Calculated properties

HSE06+D3(BJ) gives AgNCO (space group Cmcm, No. 63) a volume of 15.3 A^3/atom.
DFT-r2SCAN gives cubic perovskite potassium cadmium fluoride a volume of 16.9 A^3/atom. In the lab, KCdF3 (Pnma) shows a volume of 16.13 Å³/atom (diffraction).
DFT-HSE06 gives CsPH (space group C2/m, No. 12) a volume of 28.3 A^3/atom.
r2SCAN+rVV10 gives Zr2N2Te (space group Pnma, No. 62) a volume of 16.3 A^3/atom.
OFR2 gives tetragonal silver cadmium iodide (space group I-42m, No. 121) a volume of 36.2 A^3/atom.
DFT-r2SCAN predicts that TaFeRu2 (space group P4/mmm, No. 123) has a volume of 14.6 A^3/atom.
DFT-HSE06 gives NiCuAl (space group Cmcm, No. 63) (under biaxial strain of +2.4% in the (010) plane) a volume of 12.2 A^3/atom.
DFT-r2SCAN predicts that Hf2Ni2Be15 (space group R-3m) has a volume of 9.5 A^3/atom.
HSE06+D3(BJ) predicts that GaInS3 (space group Cmc21, No. 36) has a volume of 21.5 A^3/atom.
DFT-r2SCAN gives Nd2Zn6SnGe2 (space group Amm2, No. 38) a volume of 19.4 A^3/atom.
DFT-r2SCAN gives Mg6Zn7 (space group R-3m) a volume of 17.2 A^3/atom.
DFT-r2SCAN gives Hf2CoRh (space group P4/mmm, No. 123) a volume of 16.7 A^3/atom.
r2SCAN+D3(BJ) predicts that BaIr (space group R-3m) (at 4 GPa) has a volume of 26.5 A^3/atom.
r2SCAN+rVV10 predicts that Sr3B2S6 (space group C2/c, No. 15) has a volume of 23.0 A^3/atom. When it is measured, the volume is 23.05 Å³/atom (diffraction).
DFT-r2SCAN predicts that Y3Pd2 (space group P4/mbm) has a volume of 24.1 A^3/atom.
DFT-r2SCAN gives Ca4Sb6O19 (space group I23) a volume of 13.6 A^3/atom.
DFT-r2SCAN predicts that LiSrPdAs2 (space group I-4m2, No. 119) has a volume of 19.7 A^3/atom.
r2SCAN+rVV10 gives RbNb4Br11 (space group Pmma) a volume of 26.6 A^3/atom.
B3LYP predicts that Au17InAl18S36 (space group Amm2, No. 38) has a volume of 20.5 A^3/atom.
DFT-r2SCAN predicts that Cs4BaF6 (space group R-3c, No. 167) has a volume of 25.9 A^3/atom.
r2SCAN+rVV10 predicts that CuPtSbS3 (space group P212121, No. 19) has a volume of 19.3 A^3/atom.
MS0 gives gamma′-trinickel aluminide (under biaxial strain of -0.8% in the (001) plane) a volume of 10.7 A^3/atom.
r2SCAN+rVV10 predicts that Fe2ZrS7 (space group Pmn21, No. 31) has a volume of 16.9 A^3/atom.